DFT results

compound	symmetry	system	theory	remark	result	experimental value
LaNi2Sn2	I4/mmm	(103) surface, ending in Ni over Sn	DFT-r2SCAN	-	work function 3.99 eV	-
CsRb₂PaO₄	C2/m, No. 12	-	DFT-r2SCAN	-	hole effective mass mh* at 3° from [001] 1.8 m_e; mh* along b 6.7 m_e; hole effective mass mh* at 3° from the (100) normal 40 m_e	-
Mn₁₇S₁₈	R-3m, No. 166	-	DFT-r2SCAN	-	shortest Mn–S bond length 2.47 Å	-
MgFeF₄	Cmmm, No. 65	-	r²SCAN+U	-	elastic stiffness constant C44 52.0 GPa; elastic stiffness constant C55 25.4 GPa; elastic stiffness constant C66 16.2 GPa	-
TaGe₂	P6₂22, No. 180	at 300 K	DFT-r2SCAN	-	cubic force at classical thermal amplitudes (% of harmonic) 14; percent of heat-carrying phonon scattering due to four-phonon processes 5; tunnelling contribution as a percentage of thermal conductivity 2	-
AgIn6Sn2	C2/m	-	DFT-r2SCAN	-	plasma frequency 6.36 eV; square root of the mean-square Fermi velocity 10.0 ×10⁵ m/s; resistivity–mean free path product (ρλ) 13.0 ×10⁻¹⁶ Ω m²; ωp,min 5.23 eV; ħω_p (max) 7.22 eV; best-axis ρλ 10.5 ×10⁻¹⁶ Ω m²	-
non-crystalline Si₀.₉₃Ti₀.₀₇ON₀.₆₆₇	-	-	DFT-r2SCAN	a learned potential made the glass	calculated electronic band gap taking tail states into account 1.717 eV	-
ordered Rb₀.₅Cs₀.₅ScTe₂	P-6m2, No. 187	-	DFT-r2SCAN	-	frequency of the lowest Γ-point optical mode (negative values denote imaginary frequencies) 31.36 cm-1; mean electronic dielectric constant ε∞ 6.905; zero-frequency electronic refractive index (directional average) 2.628	-
Bi₃ReO₈	I2₁3, No. 199	-	DFT-r2SCAN	-	energy separation between the two highest valence bands 0.08 eV	-
akimotoite (MgSiO3)	R-3	Ti substituting for Si, 1 in 14	MACE-MPA-0 (machine-learned potential)	-	substitutional energy -0.78 eV	-
CaCoSb₂	P4/nmm, No. 129	-	DFT-PBEsol	-	net magnetic moment μ 0.15 μB/atom	-
ordered Ba₀.₇₅Ca₀.₂₅Te₀.₅Se₀.₅	Pm, No. 6	-	DFT-HSE06	-	volume per atom 37.2 Å³ per atom	-
Mg2ZnAs2	P3m1	-	DFT-r2SCAN	-	ΔHf -0.60 eV atom⁻¹	-
Tb₂Ge₂O₇	C2/m, No. 12	-	DFT-HSE06	4f levels left out	calculated bandgap energy 5.80 eV	-
NiO	P3m1, No. 156	-	DFT-r2SCAN	-	volume per atom 11.0 Å³ per atom	NiO (Fm-3m): volume 9.11 Å³/atom (diffraction)
(001)-oriented Ti₄NiPd surface	P4/mmm, No. 123	top layer a half layer of Pd, then Ti	DFT-r2SCAN	-	change in distance of the outermost Pd atoms from the slab midplane on relaxation -0.20 Å	-
NaGdO2	R-3m	-	PBEsol, at the ground state's structure	-	Ce(III) 5d level depth below EC (est.) 0.10 eV	-
Ca₃Ti₂O₇	Imm2, No. 44	-	DFT-HSE06	-	calculated bandgap energy 3.88 eV	Ca3Ti2O7 (Cmc21): band gap 3.94 eV (single crystal, 300 K, optical absorption)
Pt6FeCo5	Immm	-	MACE-MPA-0 (machine-learned potential)	-	ΔHf 0.01 eV atom⁻¹	-
Fr2MnS2	Ibam	-	r²SCAN+rVV10	-	absolute local spin moment on Mn including SOC 4.09 Bohr magnetons	-
TlHSO₄	P2₁/m, No. 11	-	DFT-r2SCAN	-	number of 3p electrons per sulfur atom in filled states 1.3; mean energy of the filled sulfur 3p states measured from the valence band edge -6.15 eV; number of 2p electrons per oxygen atom in filled states 4.8; mean energy of the filled oxygen 2p states measured from the valence band edge -2.93 eV	-
SrZnIn₄	Cmcm, No. 63	-	DFT-r2SCAN	-	shortest Zn–In bond length 2.78 Å; In–In nearest-neighbor distance 2.99 Å; shortest Sr–In bond length 3.38 Å	-
Ge(PO₄)F	Pnma, No. 62	-	DFT-r2SCAN	-	fluorine electric field gradient (Vzz) 17.1 ×10²¹ V/m²; ηQ(F) 0.28	-
LaAl₂Sb	P4/mmm, No. 123	-	HSE12s	-	density of states N(E) averaged over approximately EF ± 0.2 eV 0.350 states/eV per atom	-
TiCoIr₆	P4/mmm, No. 123	-	r²SCAN+SOC	-	Co orbital magnetic moment (spin quantization axis along c) 0.104 Bohr magnetons; orbital moment of Co for a-axis magnetisation 0.075 Bohr magnetons	-
(10-1)-oriented Ni₇PdSi₈ surface	P-1, No. 2	no spin	DFT-PBEsol	-	specific surface energy 1.96 J/m^2	-
ZnMnIrO₆	P-31c, No. 163	-	DFT-HSE06	-	calculated minimum direct energy gap 1.72 eV	-
Sc₃Hf₃MnSb₂	P-62m, No. 189	-	DFT-r2SCAN	-	number of 5s electrons per antimony atom in filled states 1.5; barycentre of the filled part of the Sb 5s band referenced to the Fermi energy -10.05 eV; number of 5p electrons per antimony atom in filled states 3.9; barycentre of the filled part of the Sb 5p band referenced to the Fermi energy -3.28 eV	-
Sr₂As	Fm-3m, No. 225	-	r²SCAN+rVV10	-	average atomic basin volume of strontium from Bader analysis 23.5 Å^3; average atomic basin volume of arsenic from Bader analysis 54.0 Å^3	-
SrNi₂V₂O₈	R-3, No. 148	at 300 K	r²SCAN+U	-	frequency at 90% cumulative lattice thermal conductivity 364 cm-1	-
TlZn₂IrSe₄	P-3m1, No. 164	-	DFT-HSE06	-	calculated minimum direct energy gap 2.37 eV; calculated band gap in the presence of spin-orbit coupling 1.15 eV; ρ_calc 7.57 g/cc; formation energy with respect to competing phases 21 meV atom⁻¹	-
Li₃PS₄	Pmn2₁, No. 31	-	DFT-r2SCAN	-	K/G 2.30; longitudinal elastic wave velocity (vl) 5.29 km/s; transverse speed of sound 2.78 km/s; vm 3.11 km/s; Debye temperature (ΘD) 343 K; glass limit of κ_lat 0.83 W/(m·K)	-